DFT results

At the DFT (LDA) level, Pd6Ag2B [Fm-3m] (remark: doubtful: it includes the strain energy of another functional's geometry) shows a heat of formation of -0.15 eV per atom. According to rVV10, Sm2Ti2O5S2 [I4/mmm] has a heat of formation of -3.05 eV per atom. At the DFT-PBEsol level, Zr3PtPdNiGa3 [P-62m] shows a heat of formation of -0.84 eV per atom. At the rMS-RPBEl level, La8SbPTe6 [C2/m] (remark: doubtful: it includes the strain energy of another functional's geometry) shows a heat of formation of -1.61 eV per atom. According to DFT (r2SCAN), La2Ni4CuSi3 [P-4m2] has a heat of formation of -0.64 eV per atom. At the TM level, AuCu2Al [P21/m] (remark: doubtful: it includes the strain energy of another functional's geometry) shows a heat of formation of -0.17 eV per atom. According to DFT (r2SCAN), LaRhIn3 [Pnma] has a heat of formation of -0.65 eV per atom. According to MACE-MPA-0 (machine-learned potential), CaNiPdGeSi [Pma2] (2 + 2 superlattice) has a heat of formation of -0.66 eV per atom. According to DFT (r2SCAN), Sc4BBr2Cl3 [C2/m] has a heat of formation of -1.76 eV per atom. According to DFT (r2SCAN), In2GeS4 [Pnma] has a heat of formation of -0.59 eV per atom. According to hybrid DFT (HSE06), D022 niobium trialuminide (remark: doubtful: it includes the strain energy of another functional's geometry) has a heat of formation of -0.53 eV per atom. According to hybrid DFT (HSE06), AuAg2In4 [C2/m] has a heat of formation of -0.11 eV per atom. According to DFT (r2SCAN), HfFe31Pd32 [I4/mmm] has a heat of formation of -0.14 eV per atom. According to r²SCANh, La2MgSiO6 [R-3] has a heat of formation of -3.47 eV per atom. In the lab, Ti2Ga (P63/mmc) shows a formation enthalpy of -117 kJ/mol (powder, 298 K, direct synthesis calorimetry). At the SCAN level, Ti2Ga [P63/mmc] shows a heat of formation of -0.48 eV per atom. At the HSE06+D3(BJ) level, TaNbSe2S2 [Pm] (2 + 2 superlattice) (remark: doubtful: this method may have relaxed the cell to another structure than the given one) shows a heat of formation of -1.08 eV per atom.